Calculations on AgAu4Bi in F-43m with DFT-r2SCAN yield a states at the Fermi level per eV per atom of its element (Ag 4d) of 0.033, a states at the Fermi level per eV per atom of its element (Au 5d) of 0.074, a states at the Fermi level per eV per atom of its element (Bi 6s) of 0.020 and a states at the Fermi level per eV per atom of its element (Bi 6p) of 0.63.

With r²SCAN+rVV10, we obtain for the Mg(0001)/LiYF4(112) (scheelite structure) interface (remark: this method failed a lab check: a work of adhesion's change between two substrates) a work of separation of 0.36 J/m², a work of adhesion (at most twice the metal's surface energy) of 0.36 J/m² and a contact angle of 117 degrees.

With DFT-r2SCAN, we obtain for O5ScSr4 in I4/m (remark: the magnetic order is undecided) a size of the spin polarisation at Fermi level of 4 %.

Calculations on electrons in Na2PtC2 in P-3m1 with HSE06+SOC yield a highest power factor over relaxation time (300 K) of 7.5 ×10¹⁰ W/(m K² s), a highest power factor over relaxation time (600 K) of 20 ×10¹⁰ W/(m K² s) and a highest power factor over relaxation time (900 K) of 36 ×10¹⁰ W/(m K² s).

Calculations on Pd7Ag in Fm-3m with GFN1-xTB (tight binding) yield a lowest optical phonon at the zone centre (negative if imaginary) of 90.59 cm⁻¹.

With DFT-r2SCAN, we obtain for barium monosilicide in Cmcm an electron phonon coupling lambda of 0.16, a three lowest branches share of lambda of 29 %, a superconducting temperature of 0.00 K, a superconducting temperature anisotropic of 0.00 K, a Sommerfeld coefficient with phonon enhancement of 1.4 mJ/(K² mol of formula units) and a states of both spins at Fermi level of 0.26 per eV per atom.

With rev-vdW-DF2, we obtain for NbZn2 in I4/mmm (remark: without LO-TO splitting) a highest zone-center phonon of 211 cm-1.

Calculations on MoO8ScSr4 in P2/m with DFT-HSE06 yield a calculated least direct gap of 1.13 eV.

With optB86b-vdW, we obtain for corundum-type vanadium sesquioxide in R-3c a bulk modulus of 215 GPa. Measurements on V2O3 (R-3c) find a bulk modulus of 197 GPa (powder, synchrotron X-ray diffraction in helium to 18.9 GPa).

Calculations on Al6Ga2Mn in P-62m ([0001] axis strained uniaxially by +1%) with r²SCAN+rVV10 yield a volume of 15.4 Å³/atom.

Calculations on the (10-10) surface of PtAg in P-3m1 (9.6 Å film) with r²SCAN+SOC (remark: doubtful: it includes the strain energy of another functional's geometry) yield a surface energy of 1.25 J/m2.

With DFT (LDA), we obtain for Br4ICl3 in Imm2 a calculated band gap of 1.21 eV.

With DFT-r2SCAN, we obtain for BiF7Ga2O in Imm2 a distance to the next valence band of 0.34 eV.

Calculations on a Ga atom occupying a Hf lattice site complexed with a vacant O site in HZO in Pc (atomically ordered alloy) with PBE0 yield a transition level above valence band (+2/+1) of 0.89 eV, a transition level above valence band (+1/-1) of 4.11 eV, a transition level above valence band (-1/-2) of 5.51 eV and a transition level above valence band (-2/-3) of 5.57 eV.

Calculations on B2 MnNi ([111] axis strained uniaxially by +1.5%) with DFT-r2SCAN yield a density of states within about 0.2 eV of the Fermi level of 0.526 states/eV per atom, a mean Fermi velocity of 4.200 10⁵ m/s, a spin polarisation near the Fermi level of -38.93 %, a largest spin moment on one atom of 3.889 μB, an energy relative to the unstrained cell of 2.493 meV/atom and a uniaxial stress, positive in tension of 4.325 GPa.

With derived from DFT (r²SCAN), we obtain for GeLi2Te3 in Cc a band gap of the r2SCAN run from which G0W0 starts of 0.97 eV.

With DFT-r2SCAN, we obtain for Cu3Ni4Si in I4/mmm an interband ε2 (0.5 eV) of 37, an interband ε2 (0.75 eV) of 41, an interband ε2 (1 eV) of 37, an interband ε2 (1.25 eV) of 31, an interband ε2 (1.5 eV) of 24 and an interband ε2 (2 eV) of 17.

With SG4, we obtain for As3Ga4In3Sb4 in R3m (under biaxial strain of +1.2% in the (0001) plane) an energy relative to the unstrained cell of 2.509 meV/atom and a mean in-plane stress, positive in tension of 1.219 GPa.

With DFT-r2SCAN, we obtain for LaPd4Sn2Y in R-3m a permittivity at 633 nm (ε1) of -1.4 and a permittivity at 633 nm (ε2) of 11.

With r²SCAN+SOC, we obtain for CsFr2H4Pt2Rb in Amm2 (remark: doubtful) a hole mass (harmonic mean over directions) of 2.690 m_e.

Calculations on orthorhombic gallium(III) selenide with r²SCAN+SOC (remark: The undoped crystal's own electrons and holes change the coefficient by 10 μV/K or more up to 10¹⁸ per cm³ at 900 K, and the second set's often at heavier doping and lower temperature too. Those values hang on the gap, and on giving electrons and holes the same relaxation time. r2SCAN usually makes a gap too narrow. HSE06 gives these bands a gap of 1.61 eV) yield a undoped conductivity over relaxation time (a, 600 K) of 0.00016 ×10¹⁸ per Ω m s, a undoped conductivity over relaxation time (a, 900 K) of 0.011 ×10¹⁸ per Ω m s, a undoped conductivity over relaxation time (b, 600 K) of 7.1e-05 ×10¹⁸ per Ω m s, a undoped conductivity over relaxation time (b, 900 K) of 0.0042 ×10¹⁸ per Ω m s, a undoped conductivity over relaxation time (c, 600 K) of 9.9e-05 ×10¹⁸ per Ω m s and a undoped conductivity over relaxation time (c, 900 K) of 0.0062 ×10¹⁸ per Ω m s.

Calculations on B4ErNi in I4/mmm with DFT-r2SCAN (remark: metallic, and in good metals electrons carry most of the heat) yield a bulk over shear modulus of 1.37, a longitudinal sound speed of 7.23 km/s, a transverse sound speed of 4.40 km/s, a mean sound speed of 4.86 km/s, a Debye temperature of 675 K and a minimum lattice thermal conductivity of 1.9 W/(m K).

With phonons at Γ and the response to a field (r²SCAN), we obtain for AcAs in Fm-3m a static permittivity, as AMSET was given it of 39.4 and a polar phonon's effective energy of 22 meV.

With DFT-r2SCAN, we obtain for Br2Cl2Rb2Zn in I4/mmm a calculated smallest direct gap of 3.508 eV.